{"formula": "monazite lanthanum phosphate", "xc": "revPBE+D3", "K_0 [GPa]": 108, "experiment": "bulk modulus 117 GPa (polycrystal)"}
{"formula": "Ce6Mg23Si", "sg": "Fm-3m, #225", "xc": "r²SCAN", "pressure coefficient of the highest-frequency mode [cm-1/GPa]": 10.4, "−∂ln ν/∂ln V for the topmost phonon mode": 1.35, "smallest Gruneisen parameter of phonon modes at 50 cm-1 and above": 0.2, "bulk modulus (K) [GPa]": 39}
{"formula": "PtAu3", "sg": "R-3m", "xc": "r²SCAN", "⟨q_Bader⟩(Pt) [e]": -0.07, "⟨q_Bader⟩(Au) [e]": 0.02}
{"formula": "olivine-type Mg2GeSe4", "case": "point defect Ge_i", "xc": "r2SCAN with HSE06 band edges", "remark": "further charges may be stable", "(+4/+2) defect level above the top of the valence band [eV]": 0.22, "(+4/+2) defect level below the bottom of the conduction band [eV]": 2.21, "(+2/0) defect level above the top of the valence band [eV]": 1.55, "(+2/0) defect level below the bottom of the conduction band [eV]": 0.88, "(0/-1) defect level above the top of the valence band [eV]": 1.85, "(0/-1) defect level below the bottom of the conduction band [eV]": 0.57}